First-principles data

BiCa4Te2Br [I4/mmm, no. 139] by hybrid DFT (HSE06) -> atomic volume 32.5 Å^3/atom
Ga3Pr5 [I4/mcm, no. 140] by DFT (r2SCAN) -> net magnetisation without the 4f contribution 0.50 μB per formula unit, magnetization μ₀M without 4f moments 0.025 T, P(EF) in % without 4f magnetic moments 16
AlAuS2 [P63/mmc, no. 194] by DFT (PBEsol) -> ΔEf -0.74 eV atom⁻¹
Ba6Au3Zn [P21/m] by DFT (r2SCAN) -> calculated band gap 0.00 eV
ZnMg2O3 [Pnma, no. 62], ion: Mn2+, site: Mg by a hybrid's calculation of manganese's light (HSE06 ΔSCF on r2SCAN+U's structure, scaled to measurement) -> Mn²⁺ emission energy 1.68 eV
orthorhombic Ta3I7 (001) on top of tetragonal HgCdTe2 (001) [zincblende (100)] by r2SCAN+rVV10 -> work of interfacial separation 0.18 J m-2, smallest cross-interface atomic separation 3.29 Å, interface dipole Δ -0.30 eV
Sr2Zn2BiSbF2 [P4mm], on the lattice of Ba2Zn2BiSbF2 by HSE12s -> calculated band gap 0.30 eV
PdFeSrAs2 [I-4m2, no. 119] by DFT (r2SCAN) (remark: metallic, and in good metals electrons carry most of the heat) -> B/G ratio 2.46, speed of longitudinal sound waves 3.83 km/s, transverse sound velocity 1.97 km/s, Debye sound velocity vD 2.20 km/s, Debye temp. 241 K, lower limit of lattice thermal conductivity 0.58 W/(m·K)
Sn2Au15La2 [R-3m, no. 166] by DFT (r2SCAN) -> ΔEf -0.33 eV atom⁻¹
Al8Mn4Gd [I4/mmm, no. 139] by DFT (r2SCAN) -> interband part of Im ε(ω) at a photon energy of 0.5 eV 66, interband part of Im ε(ω) at a photon energy of 0.75 eV 43, interband part of Im ε(ω) at a photon energy of 1 eV 41, interband part of Im ε(ω) at a photon energy of 1.25 eV 30, interband part of Im ε(ω) at a photon energy of 1.5 eV 19, interband part of Im ε(ω) at a photon energy of 2 eV 17
C26H24N2O6 [P-1, no. 2] by r2SCAN+rVV10 -> elastic constant C45 1.9 GPa, elastic constant C46 0.5 GPa, elastic constant C56 0.1 GPa
NbPtAg3Pd [Pm], Amm2 order by HSEsol (remark: doubtful: it includes the strain energy of another functional's geometry) -> ΔE vs. Pm order -6.658 meV atom⁻¹